First-principles data

With DFT (r2SCAN), we obtain for MgNbPd4 (C2/m) a volume of 16 Å³ per atom.

With r2SCAN+U, we obtain for La5Mo4O16 (P1) a volume of 13 Å³ per atom.

With DFT (r2SCAN), we obtain for Li11Mg2Ga5Al6O24 (C2/m) a volume of 8 Å³ per atom.

Calculations on Sr2ZnWO6 (P21/c) with DFT (r2SCAN) yield a volume of 12 Å³ per atom. When Sr2ZnWO6 (P21/c) is measured, the volume is 12.52 Å³/atom (diffraction).

With SevenNet-0+D3(BJ) (machine-learned potential), we obtain for rutile TiO2 (P42/mnm) a volume of 11 Å³ per atom. When it is measured, the volume is 10.41 Å³/atom (diffraction).

With DFT (r2SCAN), we obtain for ThGe (P63/mmc) a volume of 28 Å³ per atom. Experimentally, ThGe (Fm-3m) has a volume of 27.72 Å³/atom (diffraction).

Calculations on C36H30Se6 (P-1) with r2SCAN+D3(BJ) yield a volume of 11 Å³ per atom.

With DFT (r2SCAN), we obtain for NiInGe (R-3m) a volume of 17 Å³ per atom.

With r2SCAN+rVV10, we obtain for RbLaSiSe4 (P21) a volume of 30 Å³ per atom.

With DFT (r2SCAN), we obtain for Mg2Rh3Sb2 (R3m) a volume of 17 Å³ per atom.

Calculations on Y5CoHg4 (P4/mmm) with DFT (PBEsol) yield a volume of 23 Å³ per atom.

Calculations on NbMoCu2Al4 (C2) with hybrid DFT (HSE06) yield a volume of 15 Å³ per atom.

With RPBE, we obtain for Li2B4O7 (I4_1cd) (remark: it relaxed far from the starting structure) a volume of 10 Å³ per atom. As measured, Li2B4O7 (I41cd) has a volume of 8.85 Å³/atom (diffraction).

Calculations on Hf9ZnSn2 (P4/mmm) with DFT (r2SCAN) yield a volume of 21 Å³ per atom.

Calculations on CsHgAmSe3 (Cmcm) with r2SCAN+rVV10 yield a volume of 32 Å³ per atom.

With DFT (r2SCAN), we obtain for BaSr2Au8Sn3 (C2/m) a volume of 24 Å³ per atom.

With DFT (r2SCAN), we obtain for CaRh2Ga (P63/mmc) a volume of 17 Å³ per atom.

Calculations on CoAgRu6 (P2/m) with DFT (r2SCAN) (remark: doubtful) yield a volume of 14 Å³ per atom.

Calculations on Li2SO4 (Cmcm) with DFT (r2SCAN) yield a volume of 10 Å³ per atom. In the lab, Li2SO4 (P21/c) shows a volume of 11.70 Å³/atom (diffraction).

With HISS, we obtain for HgP2 (C2/m) a volume of 22 Å³ per atom.

With r2SCAN+rVV10, we obtain for C3H5NO3 (P2_1/c) a volume of 8 Å³ per atom. In the lab, it shows a volume of 9.04 Å³/atom (105 K, diffraction).

With DFT (r2SCAN), we obtain for AuRhS2 (R-3m) a volume of 19 Å³ per atom.

With DFT (r2SCAN), we obtain for CsNdS2 (R-3m) a volume of 31 Å³ per atom.

Calculations on a random alloy of AgAl0.125Ga0.875Se2 (I-42d) with DFT (r2SCAN) yield a volume of 25 Å³ per atom.

With r2SCAN+U, we obtain for olivine-type LiCoPO4 a volume of 10 Å³ per atom. Experimentally, it has a volume of 10.15 Å³/atom (298 K, diffraction).

With r2SCAN+rVV10, we obtain for AgAl2Te3I (Cm) a volume of 33 Å³ per atom.

Calculations on C13H10ClNO2 (P-1) with r2SCAN+rVV10 yield a volume of 10 Å³ per atom.

Calculations on In3GaTe3S (P1) with DFT (LDA) yield a volume of 26 Å³ per atom.

Calculations on Au3Ag2Sn (R32) with r2SCAN+SOC yield a volume of 18 Å³ per atom.

With hybrid DFT (HSE06), we obtain for Mo2NiGa (F-43m) a volume of 14 Å³ per atom.

With rigid-ion Morse (force field), we obtain for MgAl10O16 (R3m) (+1.6% strain applied along the [1-100] axis) a volume of 9 Å³ per atom.

Calculations on Mo4Cr5 (I4/mmm) with DFT (r2SCAN) yield a volume of 14 Å³ per atom.